r2SCAN+U run on AgCu4(AsO4)3 in C2/c finished: mean atomic volume = 12.1 Å3/atom; vs measured: volume 12.17 Å³/atom (diffraction)
r2SCAN with HSE06 band edges run on Sr3Co(CN)3 in P63/m, Co vacancy (remark: further charges may be stable) finished: (3+/2+) triple donor level above the valence band = 0.01 eV, (3+/2+) triple donor level below the conduction band = 1.68 eV, (2+/+) double donor level above the valence band = 0.08 eV, (2+/+) double donor level below the conduction band = 1.60 eV